Calculated properties

Ba2Bi2O5 [P21/c]; r2SCAN shifted to the HSE06 gap; 589 nm refractive index along an indicatrix axis inclined at 26° to a: 2.21; refractive index along the b axis at 589 nm: 2.24; refractive index at 16° from [001] at a wavelength of 589 nm: 2.34
SrB2O4 [Pbcn]; r2SCAN shifted to the HSE06 gap; RI at 589 nm (along a): 1.67; refractive index along the b axis at 589 nm: 1.63; refractive index along the c axis at 589 nm: 1.56; vs experimental value: refractive index 1.65 (powder, at 589 nm, middle principal value, grain immersion), refractive index 1.66 (powder, at 589 nm, greatest principal value, grain immersion)
CaGe7N10 [Pc]; r2SCAN shifted to the HSE06 gap; refractive index at 33° from [001] at a wavelength of 589 nm: 2.09; refractive index along the b axis at 589 nm: 2.11; 589 nm refractive index along an indicatrix axis inclined at 18° to a: 2.12
MgBr₂·9H₂O [C2/c, monoclinic]; r2SCAN+rVV10 shifted to the HSE06 gap; refractive index along the b axis at 589 nm: 1.54; RI at 589 nm (almost normal to the bc plane): 1.55; refractive index at 5° from [001] at a wavelength of 589 nm: 1.58
MnCr₂GeSe₆ [R3, rhombohedral]; r2SCAN shifted to the HSE06 gap; refractive index at 589 nm (E ⊥ c): 3.90; refractive index along the c axis at 589 nm: 4.32
K₅USe₅ [C2/m, monoclinic]; r2SCAN+rVV10 shifted to the HSE06 gap; refractive index at 24° from [001] at a wavelength of 589 nm: 2.45; 589 nm refractive index along an indicatrix axis inclined at 43° to a: 2.47; refractive index along the b axis at 589 nm: 2.94
BaMn(SO₄)₂ [P321, trigonal]; r2SCAN+U shifted to the HSE06 gap; refractive index at 589 nm (E ⊥ c): 1.63; refractive index along the c axis at 589 nm: 1.64
K2AgF5 [C2/c]; r2SCAN shifted to the HSE06 gap; RI at 589 nm (almost normal to the bc plane): 1.66; n(589 nm, E nearly ⊥ ac): 1.66; refractive index along the c axis at 589 nm: 3.00
NdAlGe2O7 [P21/c]; r2SCAN shifted to the HSE06 gap; 589 nm refractive index along an indicatrix axis inclined at 56° to a: 1.80; refractive index at 28° from [001] at a wavelength of 589 nm: 1.81; refractive index along the b axis at 589 nm: 1.85
Pb₂Cl₃F [C2/m, monoclinic]; r2SCAN shifted to the HSE06 gap + SOC; refractive index at 4° from [001] at a wavelength of 589 nm: 2.09; refractive index along the b axis at 589 nm: 2.11; RI at 589 nm (almost normal to the bc plane): 2.11
K₂Li₂UTe₄ [C2/m, monoclinic]; r2SCAN+rVV10 shifted to the HSE06 gap; refractive index at 589 nm approximately along c*: 2.54; 589 nm refractive index along an indicatrix axis inclined at 28° to a: 2.69; n(589 nm) at 28° from the b axis: 2.76
Li₃Cr₃GeO₈ [R3̄m, rhombohedral]; r2SCAN+U shifted to the HSE06 gap; refractive index at 589 nm (E ⊥ c): 2.04; refractive index along the c axis at 589 nm: 1.87
Ag₂SiF₇ [C2/c, monoclinic]; r2SCAN+rVV10 shifted to the HSE06 gap; refractive index at 589 nm approximately along c*: 0.98; refractive index along the b axis at 589 nm: 1.40; 589 nm refractive index along an indicatrix axis inclined at 8° to a: 2.07
Na₃LiP₂O₇ [C222₁, orthorhombic]; r2SCAN shifted to the HSE06 gap; RI at 589 nm (along a): 1.54; refractive index along the b axis at 589 nm: 1.54; refractive index along the c axis at 589 nm: 1.53
Ca2MoO5 [C2]; r2SCAN shifted to the HSE06 gap; refractive index along the b axis at 589 nm: 1.92; RI at 589 nm (almost normal to the bc plane): 2.03; refractive index at 3° from [001] at a wavelength of 589 nm: 2.09
Sr₂Te₂S₅ [P1̄, triclinic]; r2SCAN+rVV10 shifted to the HSE06 gap; refractive index at 40° from [001] at a wavelength of 589 nm: 3.34; n(589 nm) at 43° from the b axis: 2.59; 589 nm refractive index along an indicatrix axis inclined at 38° to a: 3.11
Bi₄As₂S₃ [P3̄m1, trigonal]; r2SCAN shifted to the HSE06 gap + SOC; refractive index at 589 nm (E ⊥ c): 4.84; refractive index along the c axis at 589 nm: 5.40
ScIBr [P2₁/m, monoclinic]; r2SCAN+rVV10 shifted to the HSE06 gap; refractive index along the b axis at 589 nm: 2.07; refractive index at 589 nm approximately along c*: 2.27; 589 nm refractive index along an indicatrix axis inclined at 3° to a: 2.97
LiSn2BrCl4 [C2/m]; r2SCAN+rVV10 shifted to the HSE06 gap; refractive index at 27° from [001] at a wavelength of 589 nm: 2.22; refractive index along the b axis at 589 nm: 2.46; 589 nm refractive index along an indicatrix axis inclined at 52° to a: 2.51
Cs₃Al₂P₃ [P2₁/m, monoclinic]; r2SCAN+rVV10 shifted to the HSE06 gap; RI at 589 nm (almost normal to the bc plane): 2.66; refractive index at 4° from [001] at a wavelength of 589 nm: 2.81; refractive index along the b axis at 589 nm: 2.83
K₂NbBr₄Cl₂ [C2/m, monoclinic]; r2SCAN+rVV10 shifted to the HSE06 gap; n(589 nm) at 35° from the b axis: 1.99; 589 nm refractive index along an indicatrix axis inclined at 24° to a: 2.00; refractive index at 39° from [001] at a wavelength of 589 nm: 2.02
C₈H₈O₄Zn [P1̄, triclinic]; r2SCAN+rVV10 shifted to the HSE06 gap; 589 nm refractive index along an indicatrix axis inclined at 33° to a: 1.63; refractive index at 589 nm approximately along c*: 1.65; n(589 nm) at 36° from the b axis: 1.76
hexagonal terbium hydroxide [P6₃/m, hexagonal]; r2SCAN shifted to the HSE06 gap; refractive index at 589 nm (E ⊥ c): 1.75; refractive index along the c axis at 589 nm: 1.77
Rb2Y2Te3S [P3m1]; r2SCAN+rVV10 shifted to the HSE06 gap; refractive index at 589 nm (E ⊥ c): 2.75; refractive index along the c axis at 589 nm: 2.51